Within r2SCAN, ScTi2InN in P4/mmm is found to have an E_hull of 43 meV atom⁻¹, a cohesive energy of 5.17 eV atom⁻¹, a DOS(EF) of 0.52 per eV per atom, a Sommerfeld constant without mass enhancement of 6.10 mJ/(mol K²) and a ρ_calc of 5.70 g/cc.
TiTaNb2 in F-43m was studied in PBEsol, where its lowest ω_opt(Γ) (< 0 if imaginary) equals 98.56 1/cm, its αV/3 (300 K) equals 8.245 ppm/°C, its Grüneisen parameter at room temperature equals 1.746, its isobaric heat capacity Cp at room temperature equals 101.72 J/(mol K) and its 298.15 K entropy equals 154.20 J/(mol K).
Pt6AlGe in P4/mmm was studied in r2SCAN, where its E_hull equals 40 meV atom⁻¹, its cohesive energy equals 5.69 eV atom⁻¹, its DOS(EF) equals 0.48 per eV per atom, its Sommerfeld constant without mass enhancement equals 8.96 mJ/(mol K²), its ρ_calc equals 17.63 g/cc and its formation energy E_f calculated with spin–orbit coupling (SOC) equals -0.462 eV atom⁻¹.
SrCu5Al7 in Imm2 was studied in r2SCAN, where its E_hull equals 46 meV atom⁻¹, its cohesive energy equals 3.84 eV atom⁻¹, its DOS(EF) equals 0.23 per eV per atom, its Sommerfeld constant without mass enhancement equals 7.2 mJ/(mol K²) and its ρ_calc equals 5.01 g/cc.
FeRh2 in P-3m1 was studied in r2SCAN, where its E_hull equals 108 meV atom⁻¹, its cohesive energy equals 5.23 eV atom⁻¹, its DOS(EF) equals 1.11 per eV per atom, its Sommerfeld constant without mass enhancement equals 7.83 mJ/(mol K²) and its ρ_calc equals 10.78 g/cc.
Within r2SCAN, Co2AlSi2 in P-3m1 is found to have a lowest ω_opt(Γ) (< 0 if imaginary) of 222.2 1/cm, an αV/3 (300 K) of 8.869 ppm/°C, an α⊥c(300 K) of 11.40 ppm/°C, a linear thermal expansion coefficient parallel to the c axis at room temperature of 3.800 ppm/°C, a Grüneisen parameter at room temperature of 1.771 and an isobaric heat capacity Cp at room temperature of 108.20 J/(mol K).
Within r2SCAN, Ca8LaPd6 in R-3 is found to have an E_hull of 46 meV atom⁻¹, a cohesive energy of 3.60 eV atom⁻¹, a DOS(EF) of 0.34 per eV per atom, a Sommerfeld constant without mass enhancement of 12.2 mJ/(mol K²) and a ρ_calc of 4.61 g/cc.
Within PBEsol, Ga2S2Se in Imm2 is found to have a lowest ω_opt(Γ) (< 0 if imaginary) of 42.68 1/cm, an αV/3 (300 K) of 9.060 ppm/°C, a Grüneisen parameter at room temperature of 0.546, an isobaric heat capacity Cp at room temperature of 114.05 J/(mol K) and a 298.15 K entropy of 158.40 J/(mol K).
La2Pt3AlGe4 in P-4m2 was studied in r2SCAN, where its E_hull equals 59 meV atom⁻¹, its cohesive energy equals 5.37 eV atom⁻¹, its DOS(EF) equals 0.34 per eV per atom, its Sommerfeld constant without mass enhancement equals 7.9 mJ/(mol K²), its ρ_calc equals 10.02 g/cc and its formation energy E_f calculated with spin–orbit coupling (SOC) equals -0.961 eV atom⁻¹.
Within r2SCAN, iron-tantalum-boron glass (69 at.% Fe, 5 at.% Ta and 26 at.% B) (remark: a learned potential made the glass) is found to have a vibrational contribution to the entropy at room temperature of 2.89 k_B per atom and a ZPE of 52.0 meV atom⁻¹.
Within r²SCAN, harmonic, B6O in R-3m is found to have an upper bound over lower bound of the lowest forbidden phonon frequency range (DFT-r2SCAN, 1 if there is none) of 1.07, a zero-point energy (ZPE) calculated with r2SCAN of 139.4 meV atom⁻¹ and a phonon entropy at 298 K calculated with r2SCAN of 35.0 J/(mol K). As measured, B0.857143O0.142857 (alloy, R-3m) has a standard entropy of 5.621 J/(mol K) (298.15 K).
Hf3ZrV4Sn4 in Amm2 was studied in PBEsol+DMFT, where its Sommerfeld parameter γ equals 24.71 mJ/(mol K²).
Ac3Zn2MnO9 in P-3m1 was studied in r²SCAN+U, where its E_hull equals 35 meV atom⁻¹, its DOS(EF) equals 0.10 per eV per atom, its Sommerfeld constant without mass enhancement equals 3.6 mJ/(mol K²), its ρ_calc equals 9.07 g/cc and its formation energy E_f calculated with spin–orbit coupling (SOC) equals -2.767 eV atom⁻¹.
AuSbSn in F-43m was studied in PBEsol, where its lowest ω_opt(Γ) (< 0 if imaginary) equals 92.96 1/cm, its αV/3 (300 K) equals 15.31 ppm/°C, its Grüneisen parameter at room temperature equals 2.242, its isobaric heat capacity Cp at room temperature equals 76.74 J/(mol K) and its 298.15 K entropy equals 150.36 J/(mol K).
Ca2Ir3AlSi4 in P-4m2 was studied in r2SCAN, where its E_hull equals 79 meV atom⁻¹, its cohesive energy equals 5.58 eV atom⁻¹, its DOS(EF) equals 0.49 per eV per atom, its Sommerfeld constant without mass enhancement equals 11.6 mJ/(mol K²), its ρ_calc equals 7.79 g/cc and its formation energy E_f calculated with spin–orbit coupling (SOC) equals -0.796 eV atom⁻¹.
CrAl4 in Im-3m was studied in PBEsol+DMFT, where its Sommerfeld parameter γ equals 0.310 mJ/(mol K²).
Within r2SCAN, La2RhSi in P21/m is found to have an E_hull of 35 meV atom⁻¹, a cohesive energy of 5.31 eV atom⁻¹, a DOS(EF) of 0.77 per eV per atom, a Sommerfeld constant without mass enhancement of 7.28 mJ/(mol K²) and a ρ_calc of 6.74 g/cc.
Al3BP2As2 in Pmm2 was studied in PET-OMAD-S (machine-learned potential), where its lowest ω_opt(Γ) (< 0 if imaginary) equals 71.93 1/cm, its αV/3 (300 K) equals 3.910 ppm/°C, its Grüneisen parameter at room temperature equals 0.567, its isobaric heat capacity Cp at room temperature equals 165.52 J/(mol K) and its 298.15 K entropy equals 180.24 J/(mol K).
Within r2SCAN, Ag2Cr2RhS6 in C2/m is found to have an E_hull of 68 meV atom⁻¹, a cohesive energy of 3.89 eV atom⁻¹, a DOS(EF) of 0.13 per eV per atom, a Sommerfeld constant without mass enhancement of 3.4 mJ/(mol K²) and a ρ_calc of 4.61 g/cc.
Within r²SCAN+rVV10, Mg2CdZnSe4 in I-42m is found to have a CV at 50 K of 67.2 J/(mol K), a CV at 100 K of 126.4 J/(mol K), a CV at 200 K of 173.6 J/(mol K), a CV at 298 K of 186.4 J/(mol K), a CV at 600 K of 196.0 J/(mol K) and a CV at 1000 K of 198.4 J/(mol K).
Y6Ge2SiSe3 in C2/m was studied in r²SCAN+rVV10, where its E_hull equals 24 meV atom⁻¹, its cohesive energy equals 5.53 eV atom⁻¹, its DOS(EF) equals 0.14 per eV per atom, its Sommerfeld constant without mass enhancement equals 4.1 mJ/(mol K²) and its ρ_calc equals 5.28 g/cc.
Within PBEsol+DMFT, CoIn4 in Pm-3m is found to have a Sommerfeld parameter γ of 6.170 mJ/(mol K²).
Y3RuBi in P21/m was studied in r²SCAN+rVV10, where its E_hull equals 88 meV atom⁻¹, its cohesive energy equals 5.02 eV atom⁻¹, its DOS(EF) equals 0.56 per eV per atom, its Sommerfeld constant without mass enhancement equals 6.65 mJ/(mol K²), its ρ_calc equals 7.07 g/cc and its formation energy E_f calculated with spin–orbit coupling (SOC) equals -0.557 eV atom⁻¹.
The (11-20) face of MgLaNi2Si2 in P-3m1 (4.1 Å slab) was studied in PBEsol+DMFT, where its Sommerfeld parameter γ equals 13.632 mJ/(mol K²).